Simulation summary

[AM05] MgO4Zn3 in I-42m: calculated E_g (direct) = 1.381 eV [experiment: MgO4Zn3 (alloy, P63mc): band gap 3.83 eV (film, optical absorption)]
[r2SCAN] Hf2PtRh5 in Pbam: interband imaginary permittivity ε″ at 3 eV = 26, interband imaginary permittivity ε″ at 5 eV = 11
[r²SCAN + SOC] Cu2LiP2Y in P-3m1, valence-band holes (remark: The undoped crystal's own electrons and holes change the coefficient by 10 μV/K or more up to 10²⁰ per cm³ at 300 K, up to 10²¹ at 600 K and up to 10²¹ at 900 K, and the second set's often at heavier doping and lower temperature too. Those values, of which some even have their sign reversed, hang on the overlap, and on giving electrons and holes the same relaxation time. r2SCAN can close a real gap. HSE06 gives these bands no gap): maximum S²σ/τ at 300 K = 3.7 ×10¹⁰ W/(m K² s), maximum S²σ/τ at 600 K = 11 ×10¹⁰ W/(m K² s), maximum S²σ/τ at 900 K = 18 ×10¹⁰ W/(m K² s)
[r²SCAN+rVV10 with HSE06 band edges] silicon(IV) selenide (SiSe2) in P21/c, N_Se, crystallographic site 4e, x/a = 0.49, y/b = 0.19, z/c = 0.73 (remark: further charges may be stable): 0–0 transition energy for electron capture starting from charge state 0 = 2.34 eV, relaxation energy E_rel (electron capture, initial charge 0) = 0.54 eV, average phonon energy ⟨ħω⟩ for electron trapping at a defect of charge 0 = 53 meV, lower bound on the electron–phonon coupling strength (Huang–Rhys S) for electron capture at defect charge 0 = 10.3, classical ΔE_b for nonradiative electron capture at charge 0 = 1.49 eV, vertical emission energy for radiative electron capture by the 0 state = 1.80 eV
[HSE06] carbon (C) in Fd-3m, Be_C–V_C center: binding energy (Be_C× + V_C• ⇌ (Be_C-V_C)•, energy released on pairing) = 4.50 eV, binding energy (Be_C× + V_C× ⇌ (Be_C-V_C)×, energy released on pairing) = 5.20 eV, binding energy (Be_C′ + V_C× ⇌ (Be_C-V_C)′, energy released on pairing) = 4.29 eV, binding energy (Be_C′′ + V_C× ⇌ (Be_C-V_C)′′, energy released on pairing) = 3.86 eV
[r2SCAN] Mg2PN3 in Cmc21: volume per atom = 10.8 Å³/atom [experiment: volume 10.87 Å³/atom (diffraction)]
[r²SCAN+rVV10] YSi (111)–Cd (0001) interface: separation work = 1.29 J/m², metal–substrate work of adhesion W_a (not exceeding 2σ_metal) = 0.92 J/m², wetting angle θ = 0 °, interface spacing = 2.42 Å
[r²SCAN with HSE06 band edges] AlGa7O12 in P-1, V_O, most favourable growth environment for this defect, position 2i, (x, y, z) = (0.45, 0.22, 0.44) (remark: further charges may be stable): energy of defect formation with the Fermi level at the gap centre = 0.33 eV
[SevenNet-l3i5 (machine-learned potential)] GaNi2Zr2 in Cmmm: frequency of the lowest Γ-point optical mode (negative values denote imaginary frequencies) = 68.58 cm⁻¹
[r²SCAN shifted to the HSE06 gap] F2KLi in P4/nmm: optical absorption edge at 1 μm⁻¹ (direct transitions only) = 9.16 eV, calculated absorption onset energy minus bandgap = 0.26 eV, optical absorption edge at 10 μm⁻¹ (direct transitions only) = 9.73 eV, direct optical absorption coefficient α at λ = 589 nm = 0.00 per μm, limiting efficiency of a 0.5-micrometre-thick solar cell based on the direct absorption spectrum = 0.0 %
[r²SCAN + SOC] Bi2OSe2 in P4/nmm, valence-band holes (remark: The undoped crystal's own electrons and holes change the coefficient by 10 μV/K or more up to 10¹⁹ per cm³ at 600 K and up to 10²⁰ at 900 K, and the second set's often at heavier doping and lower temperature too. Those values, of which some even have their sign reversed, hang on the gap, and on giving electrons and holes the same relaxation time. r2SCAN usually makes a gap too narrow. HSE06 gives these bands a gap of 0.48 eV): Seebeck coefficient at 900 K and a carrier concentration of 1e+18 cm⁻³ = -74 μV K⁻¹, Seebeck coefficient at 900 K and a carrier concentration of 1e+19 cm⁻³ = 57 μV K⁻¹, Seebeck coefficient at 900 K and a carrier concentration of 1e+20 cm⁻³ = 221 μV K⁻¹, Seebeck coefficient at 900 K and a carrier concentration of 1e+21 cm⁻³ = 116 μV K⁻¹
[r²SCAN+rVV10] CuSe2 (001)/Nb2C (100) interface: ideal work of separation (W_sep) = 3.45 J/m², shortest distance across the interface = 2.55 Å, Φ(CuSe2) − Φ(Nb2C) = 1.74 eV
[r²SCAN+rVV10] cubic HfO2 (110)/YF3 (010) interface: ideal work of separation (W_sep) = 1.33 J/m², shortest distance across the interface = 2.04 Å, dipole potential step across the interface = -0.671 eV
[HSE06] Ni5RhSe8 in F-43m: largest magnitude of the magnetisation integrated over one Ni-centred atomic sphere = 1.18 Bohr magnetons, largest magnitude of the magnetisation integrated over one Rh-centred atomic sphere = 1.05 Bohr magnetons, largest magnitude of the magnetisation integrated over one Se-centred atomic sphere = 0.10 Bohr magnetons
[r2SCAN] MnTa4W in P4/mmm: PDOS(E_F) of tantalum 5d orbitals per eV per atom of Ta = 0.49, PDOS(E_F) of tungsten 5d orbitals per eV per atom of W = 0.87, PDOS(E_F) of manganese 3d orbitals per eV per atom of Mn = 0.43
[r2SCAN] Ni5Pt7 in Pmmm: intraband plasma frequency = 5.09 eV, Fermi velocity v_F (rms) = 3.68 ×10⁵ m/s, bulk resistivity × electron mean free path = 8.30 ×10⁻¹⁶ Ω m², minimum plasma frequency = 4.09 eV, highest plasma frequency ω_p in any direction = 6.30 eV, resistivity × MFP along the best axis = 5.66 ×10⁻¹⁶ Ω m²